Calculated properties

We ran r2SCAN+rVV10 on the 119Sn Mössbauer spectrum of Cd2SnBr6 (C2/m) and found that its Sn isomer shift δ (vs. CaSnO3 or SnO2) is 4.27 mm/s, its tin quadrupole splitting Δ is -0.22 mm/s, its electric field gradient (EFG) Vzz at tin nuclei is 2.51 ×10²¹ V/m² and its ηQ(Sn) is 0.61.
We ran DFT-HSE06 on triclinic C24H38Si2 (P-1, #2) and found that its computed bandgap energy is 3.6 eV.
We ran r2SCAN+rVV10 with HSE06 band edges on the point defect Co(Zn) in tetragonal ordered Hg0.5Zn0.5Te (P-4m2, #115) and found that its (0/-) CTL above the VBM is 0.96 eV and its (0/-) CTL below the CBM is 0.01 eV.
We ran DFT-r2SCAN on Ba3Hf2O7 (I4/mmm) and found that its vibrational free energy at 50 K is 49 meV per atom, its vibrational free energy at 100 K is 46 meV per atom, its vibrational free energy at 200 K is 31 meV per atom, its vibrational free energy at 298 K is 8 meV per atom, its vibrational free energy at 600 K is -104 meV per atom and its vibrational free energy at 1000 K is -310 meV per atom.
We ran r2SCAN with spin–orbit coupling on monoclinic MnNiCuSe3 (P21/m, #11) and found that its copper orbital moment m_orb for the [1 0 0.72] spin direction is 0.004 μB, its nickel orbital moment m_orb for the [1 0 0.72] spin direction is 0.065 μB, its copper orbital moment m_orb for the [1 0 −0.69] spin direction is 0.003 μB and its nickel orbital moment m_orb for the [1 0 −0.69] spin direction is 0.055 μB.
We ran r2SCAN+rVV10 on monoclinic NbCo2Se3 (P21/m, #11) and found that its DOS at the Fermi level is 0.044 per eV per atom.
We ran r2SCAN+rVV10 on Ba3Te2S (P-3m1) and found that its formation energy relative to the convex hull is 28 meV per atom, its cohesive energy (E_coh) is 4.66 eV per atom, its D_calc is 4.92 g/cm3 and its heat of formation with spin-orbit effects included is -2.194 eV per atom.
We ran RPA@PBEsol on tetragonal AlCuAg2 (P4/mmm, #123) (remark: doubtful: it includes the strain energy of another functional's geometry) and found that its heat of formation is -0.1 eV per atom.
We ran r2SCAN+rVV10 on monoclinic UMn2Na2Se6 (C2/m, #12) and found that its electric field gradient (EFG) Vzz at sodium nuclei is -0.36 ×10²¹ V/m², its ηQ(Na) is 0.46, its magnitude of the Na quadrupole coupling constant is 0.901 MHz, its highest Na NQR frequency is 0.466 MHz, its electric field gradient (EFG) Vzz at manganese nuclei is 0.97 ×10²¹ V/m² and its ηQ(Mn) is 0.21.
When rhombohedral PrScB2O6 (R-3, #148) is calculated with r2SCAN shifted to the HSE06 gap (remark: 4f levels left out), the direct absorption onset at α = 1 μm⁻¹ is 6.45 eV, the computed absorption threshold measured from the band-gap energy is 0.02 eV, the direct absorption onset at α = 10 μm⁻¹ is 6.97 eV, the α at 589 nm (direct transitions only) is 0.00 per μm and the ideal solar cell efficiency for a 0.5 μm thick absorber with direct absorption only is 0.0 %.
We ran DFT-r2SCAN on the tetragonal Bi5Sr8As(100) surface (I-4, #82) (remark: on (100), next to As and Sr) and found that its r²SCAN barrier height ΔE‡ for dissociating adsorbed N2 is 2.92 eV, its r2SCAN activation energy for N2 dissociation from the gas phase is 2.72 eV, its DFT-r2SCAN energy of side-by-side N2 dissociation products is 1.02 eV and its transition-state energy ETS for dissociative adsorption of N2 (r²SCAN) is 2.716 eV.
When tetragonal MgKSb (P4/nmm, #129) is calculated with DFT (LDA), the computed bandgap energy is 1.3 eV.
When tetragonal VLi2RbO4 (I-42m, #121) (constrained to the KLi2VO4 lattice) is calculated with HSE12+SOC, the computed Eg^dir is 6.020 eV.
When Rb2ZnAlF7 (Imma) is calculated with a hybrid's calculation of manganese's light (HSE06 ΔSCF on r2SCAN+U's structure, scaled to measurement), the Mn²⁺ emission energy is 2.377 eV.
When Mg3Zr2 (R-3m) is calculated with DFT-r2SCAN, the colour parameter L* is 88, the a* is 0.00, the CIELAB yellow-blue coordinate b* is 5 and the CIELAB chroma is 5.
When amorphous Zn46Ga23In17W14 oxide is calculated with r2SCAN+rVV10 (remark: a learned potential made the glass), the minimum thermal conductivity at 300 K (Cahill-Pohl model) is 0.83 W/(m K), the glass-limit thermal conductivity from Cahill's formula for T ≫ ΘD is 0.90 W/(m K), the longitudinal wave velocity is 4.30 km s⁻¹ and the transverse acoustic velocity is 2.26 km s⁻¹.
We ran r2SCAN+rVV10 shifted to the HSE06 gap on monoclinic PaCaRb2Te4 (P2/m, #10) and found that its computed absorption threshold measured from the band-gap energy is 1.15 eV, its direct absorption onset at α = 10 μm⁻¹ is 3.74 eV, its α at 589 nm (direct transitions only) is 0.21 per μm and its ideal solar cell efficiency for a 0.5 μm thick absorber with direct absorption only is 8.7 %.
When AgZnSb (C2/m) is calculated with DFT-r2SCAN, the electric field gradient (EFG) Vzz at silver nuclei is 11.1 ×10²¹ V/m², the ηQ(Ag) is 0.07, the electric field gradient (EFG) Vzz at zinc nuclei is -2.59 ×10²¹ V/m², the ηQ(Zn) is 0.48, the magnitude of the Zn quadrupole coupling constant is 7.64 MHz and the highest Zn NQR frequency is 2.20 MHz.
We ran PBEsol+DMFT at 600 K on olivine-type MnCaGeO4 and found that its magnetic-ion contribution to the states at the poorer edge of the DMFT gap (0 if there is no gap or a wide band sets it) is 0.00 % and its DMFT lasting moment m averaged over the Mn sites is 4.87 μB.
When monoclinic AuRb2IBr6 (P21/c, #14) is calculated with r2SCAN+rVV10, the Br 4p PDOS per atom integrated over occupied states is 5.4 and the Br 4p-band center vs. VBM (occupied states) is -1.74 eV.
When trigonal Mo3SCl7 (P3m1, #156) is calculated with DFT-HSE06, the computed bandgap energy is 2.3 eV.
When conduction electrons in ferrielectric InCuP2S6 is calculated with HSE06 with spin–orbit coupling, the (PF/τ)_max (300 K) is 3.0 ×10¹⁰ W/(m K² s), the (PF/τ)_max (600 K) is 7.0 ×10¹⁰ W/(m K² s) and the (PF/τ)_max (900 K) is 12 ×10¹⁰ W/(m K² s).
We ran DFT-HSE06 on the ilmenite-type NbLiO3(10-14) surface (R-3, #148) (O termination above 2 O, from the bulk band edges) and found that its surface electron affinity χ is 3.1 eV. Experiment gives NbLiO3 (R3c) a surface electron affinity of 1.5 eV.
When tetragonal ZnNi3 (P4/mmm, #123) is calculated with DFT-PBEsol (remark: without LO-TO splitting), the highest optical phonon frequency at Γ is 287 1/cm.
When monoclinic TiZrN2O (C2/m, #12) is calculated with r2SCAN+D3(BJ), the computed Eg^dir is 1.222 eV.
We ran DFT-r2SCAN on monoclinic HfYLa2N4 (P2/m, #10) and found that its interband part of Im ε(ω) at a photon energy of 3 eV is 4.4 and its interband part of Im ε(ω) at a photon energy of 5 eV is 4.7.
When monoclinic NaSbS2 (C2/c, #15) is calculated with DFT-r2SCAN, the average phonon frequency of the Na atoms is 139 1/cm, the average phonon frequency of the Sb atoms is 111 1/cm and the average phonon frequency of the S atoms is 203 1/cm.
When the (21-30) surface of Nb2Mn3Al (P63/mmc) is calculated with DFT-r2SCAN, the work function Φ is 4.0 eV.
When Ti3C2Bi (P63/mmc) is calculated with DFT-r2SCAN, the G is 77.2 GPa, the Young's modulus E is 196 GPa, the ν is 0.27, the D_calc is 7.48 g/cm3, the B is 141 GPa and the A^U is 0.26.
We ran DFT-PBEsol on Mn4Pd8MgInBi2 (C2/m) and found that its mean nearest-neighbour (NN) distance of indium for a coordination number of 8 is 2.745 angstrom and its mean nearest-neighbour (NN) distance of magnesium for a coordination number of 8 is 2.685 angstrom.
When Pd(001) deposited on O-terminated delafossite-structured PtCoO2(01−11) is calculated with r2SCAN+rVV10, the W_sep is 2.22 J m-2, the Wad (capped at 2γ_metal) is 2.22 J m-2, the angle of contact is 87 ° and the interface spacing is 1.41 angstrom.
We ran r2SCAN+rVV10 on tetragonal Ba4Sb2Te (I-42d, #122) and found that its computed lowest direct bandgap is 1.30 eV.